DFT results

RbMoO3 [Pm-3m] was studied in r²SCAN (remark: the magnetic order is undecided), where its total magnetic moment per atom equals 0.03 Bohr magnetons per atom.
SrGeN2 [P21/c] was studied in GGA-PBE, where its total magnetic moment per atom equals 0.00 Bohr magnetons per atom.
Within GGA-PBE, Nb substituting for Ta in TaPbS2 [P63/mmc] (25% Nb) (remark: doubtful: differences from other cells or methods may come from unequal k-meshes, smearings or other settings) is found to have a D(E) averaged from about 0.4 eV below to about 0.4 eV above E_F of 0.328 states/eV per atom.
Within HSE, HfTiO4 [I41/amd] (on the lattice of HfSiO4) is found to have a calculated VBM–CBM gap of 5.77 eV. Experimentally, HfTiO4 (orthorhombic, Pbcn) has an optical gap of 3.42 eV (film, annealed, indirect allowed transition, XPS Hf:Ti 0.38:0.62, optical absorption).
RhO2 [P42/mnm] (-3% biaxial strain in the (110) plane) was studied in PBEsol+SOC, where its calculated VBM–CBM gap equals 0.00 eV.
Within r²SCAN+rVV10, P8Cl [C2/m] is found to have a mass density of 2.54 g cm⁻³, an energy relative to competing phases of 15 meV per atom and a cohesive energy per atom of 3.41 eV atom⁻¹.
Within r²SCAN, Mg2TiTa3O12 [Cmm2] is found to have an average volume per atom of 11.3 Å³/atom.
Within r²SCAN, BaNiAs [P63/mmc] (remark: the magnetic order is undecided) is found to have a maximum local magnetic moment of 0.18 Bohr magnetons, a magnetization of 0.04 T, an absolute spin polarisation at the Fermi level of 43 % and an energy of the lowest non-ferromagnetic order relative to the ferromagnetic state of 0.0 meV per magnetic atom.
Within r²SCAN+U+rVV10, MoS2Br12 [C2/m] is found to have a mass density of 3.44 g cm⁻³ and an energy relative to competing phases of 45 meV per atom.
Within GGA-PBE, PbSi3C2Ge2 [Cmm2] is found to have an average volume per atom of 17.4 Å³/atom.
Hg3GeS2F6 [P-3m1] was studied in HSE, where its calculated minimum direct energy gap equals 4.61 eV.
Within PET-OMAD-S (machine-learned potential), ordered Cs0.5Rb0.5F [P4/mmm] is found to have an average volume per atom of 24.4 Å³/atom.
NaTiIr2 [Fm-3m] was studied in r²SCAN, where its mass density equals 12.74 g cm⁻³, its energy relative to competing phases equals 420 meV per atom, its cohesive energy per atom equals 5.22 eV atom⁻¹ and its electronic density of states at the Fermi level N(E_F) equals 0.44 per eV per atom.
Within r²SCAN, RuAl [P-6m2] is found to have a room-temperature resistivity of 3.9 uOhm cm. Experimentally, RuAl (Pm-3m) has a resistivity of 14.3 μΩ cm (polycrystal, 300 K, van der Pauw).
Within PET-OMat, anharmonic (SCPH), at 300 K, on a structure that the potential relaxed and DFT didn't, Ca3SiO [P63/mmc] (temperature: 300) is found to have a mean atomic volume at 300 K by SCPH with a machine-learned force field (MLFF) of 21.60 Å³/atom. Measurements on Ca3SiO (Pnma) find a volume of 20.98 Å³/atom (diffraction).
Within r²SCAN, Ra2SrMoO6 [Fm-3m] is found to have an average volume per atom of 16.3 Å³/atom.
Within HSE, CsAlTe2 [I4/mcm] is found to have an average volume per atom of 38.1 Å³/atom.
Within r²SCAN, FeGaAs2 [I-42d] is found to have a mass density of 5.17 g cm⁻³, an energy relative to competing phases of 172 meV per atom and a cohesive energy per atom of 3.42 eV atom⁻¹.
LiMn2Sb2 [P-4m2] was studied in r²SCAN, where its mass density equals 4.65 g cm⁻³, its cohesive energy per atom equals 2.85 eV atom⁻¹ and its electronic density of states at the Fermi level N(E_F) equals 0.25 per eV per atom.
Within HSE06@PBE, Li3As [P63/mmc] is found to have a calculated VBM–CBM gap of 1.20 eV.
Na2ThP2 [P-3m1] was studied in r²SCAN, of the electrons alone, at long wavelengths, where its birefringence Δn equals 0.579 and its optical refractive index equals 2.850.
Within r²SCAN, KZnP [P63/mmc] is found to have an E_form of -0.59 eV atom⁻¹.
Ba12Cr10O25(BO3)2 [P-6] was studied in r²SCAN+U, where its total magnetic moment per atom equals 0.00 Bohr magnetons per atom.
ordered Ge0.5Si0.5C [P-4m2] (under uniaxial strain of -1% in the [001] direction) was studied in GGA-PBEsol, where its average strain perpendicular to the loading direction equals 0.267 %.